Calculated properties

formula & symmetry & theory & remark & result & experiment \\
\hline
LaOsO4 & Cmc2_1 & HSE06 & - & computed least direct gap 2.28 eV; density 8.37 g/cm³; energy above competing phases -28 meV/atom & - \\
MgFe3Cr2V(PO4)6 & P1 & r2SCAN+U & - & computed least direct gap 0.53 eV & - \\
C12H12ErNaO12 & C222_1 & HSE06 & 4f levels left out & computed least direct gap 3.76 eV & - \\
C12H7CuN6O2 & P2_1 & HSE06 & - & computed least direct gap 2.47 eV; computed band gap with spin-orbit coupling 2.32 eV & - \\
C24H30O18P6Tb2 & P-1 & HSE06 & 4f levels left out & computed least direct gap 5.02 eV & - \\
Ca3Te2Se & P6_3/mmc & HSE06 & - & computed least direct gap 3.45 eV; computed band gap with spin-orbit coupling 2.14 eV & - \\
Na3La2PuTe6 & C2/m & HSE06 & - & computed least direct gap 2.12 eV & - \\
C8H16N4O5 & P2_1 & HSE06 & - & computed least direct gap 5.68 eV; computed band gap with spin-orbit coupling 5.68 eV & - \\
BaVSe3 & P21/m & HSE06 & - & computed least direct gap 1.18 eV & - \\
MgZnO2 & Pna2_1 & HSE06 & - & computed least direct gap 3.87 eV; density 4.26 g/cm³; energy above competing phases 40 meV/atom & MgZnO2 (alloy, P63mc): band gap = 4.5 eV (film) \\
KSbSe2 & P-1 & HSEsol & - & computed least direct gap 2.05 eV & - \\
FrNaHgF6 & P312 & HSE06 & - & computed least direct gap 2.56 eV; computed band gap with spin-orbit coupling 2.44 eV & - \\
Cs5OBrCl2 & Immm & HSE06 & - & computed least direct gap 1.95 eV; computed band gap with spin-orbit coupling 1.96 eV & - \\
Na3Sc2IrO6 & C2/m & HSE06 & - & computed least direct gap 4.26 eV; computed band gap with spin-orbit coupling 3.95 eV; computed least direct gap with spin-orbit coupling 4.03 eV & - \\
Ca2US4 & Pbam & r2SCAN & - & computed least direct gap 0.78 eV & - \\
Cs2Li2PbBr6 & C2/m & r2SCAN+rVV10 & - & computed least direct gap 4.19 eV; computed band gap with spin-orbit coupling 3.36 eV & - \\